Calculated properties

Calculations on K<sub>2</sub>Pu<sub>3</sub>S<sub>6</sub> (C2/m) with r²SCAN+rVV10 yield a net spin magnetisation including spin-orbit coupling of 13.55 μB per formula unit. With QSGW with the vertex, we obtain for Li<sub>2</sub>In<sub>2</sub>GeS<sub>6</sub> (Cc) (geometry optimized with r2SCAN) a calculated minimum direct energy gap of 4.01 eV. When Li2In2GeS6 (Cc) is measured, the band gap is 3.45 eV (powder). With r²SCAN+rVV10, we obtain for Ba<sub>3</sub>Au<sub>4</sub>P<sub>2</sub> (C2/m) a Re(ε) at 633 nm of 6.6 and an absorptive part ε<sub>2</sub> of the complex permittivity for 633 nm light of 11. With r²SCAN, we obtain for BaCu<sub>2</sub>In<sub>5</sub> (Immm) a width of the hyperbolic frequency range of 0.00 eV and a ⟨ε<sub>2</sub>^inter⟩ (800–2500 nm) of 48. Calculations on LiTa<sub>12</sub>O<sub>12</sub> (P4/mmm) with r²SCAN yield a calculated E<sub>g</sub> of 0.00 eV. With HSE06, we obtain for RbBeInF<sub>6</sub> (P2<sub>1</sub>/m) a calculated minimum direct energy gap of 7.38 eV and a calculated band gap in the presence of spin-orbit coupling of 7.34 eV. Calculations on CoPt<sub>4</sub> (R-3m) with r²SCAN yield a (V<sub>xx</sub> − V<sub>yy</sub>)/V<sub>zz</sub> at the Co site of 0.00. Calculations on InSe on Mo0.25W0.75Te2 with r²SCAN+rVV10 yield an areal binding energy of 14.23 meV/Å^2, an interlayer distance d of 3.678 Å and an interface dipole potential step of 0.074 eV. With r²SCAN, we obtain for cobalt phosphoselenide (Pbca) a m<sub>h</sub>* (∥ b) of 0.39 m₀, a c-axis hole effective mass of 0.86 m₀ and a m*<sub>h</sub>,a of 1.1 m₀. With r²SCAN, we obtain for Ca<sub>3</sub>Al<sub>2</sub>Ge<sub>3</sub> (Cmcm) a calcium 3d density of states at the Fermi energy per eV per calcium atom of 0.055, an aluminum 3p density of states at the Fermi energy per eV per aluminum atom of 0.028, a germanium 4s density of states at the Fermi energy per eV per germanium atom of 0.004 and a germanium 4p density of states at the Fermi energy per eV per germanium atom of 0.039. With r²SCAN+rVV10, we obtain for the 121Sb Mössbauer spectrum of Tl<sub>3</sub>BiSb<sub>2</sub>Te<sub>6</sub> (C2/m) a δ(Sb) relative to InSb of -6.75 mm/s. Calculations on Sr<sub>4</sub>P (Pm-3m) with r²SCAN+rVV10 yield a perceptual lightness L* of 65, a redness (a*) of -6, a CIE b* of -7 and a chroma C* of 9. With r²SCAN, we obtain for CsLiInBr<sub>3</sub> (P2<sub>1</sub>/m) a r2SCAN E<sub>g</sub> w/o SOC of 3.31 eV. With r²SCAN, we obtain for B<sub>3</sub>P<sub>2</sub>As (P3m1) a calculated minimum direct band gap of 2.937 eV. Calculations on YTi<sub>2</sub>Ga<sub>2</sub> (I4/mmm) with r²SCAN yield an yttrium 4d density of states at the Fermi energy per eV per yttrium atom of 0.70, a titanium 3d density of states at the Fermi energy per eV per titanium atom of 1.12, a gallium 4s density of states at the Fermi energy per eV per gallium atom of 0.016 and a gallium 4p density of states at the Fermi energy per eV per gallium atom of 0.29. With HSE06, we obtain for TlCuCd<sub>2</sub>Sb<sub>2</sub>Se<sub>4</sub>S<sub>2</sub> (I-4) a calculated minimum direct energy gap of 1.98 eV.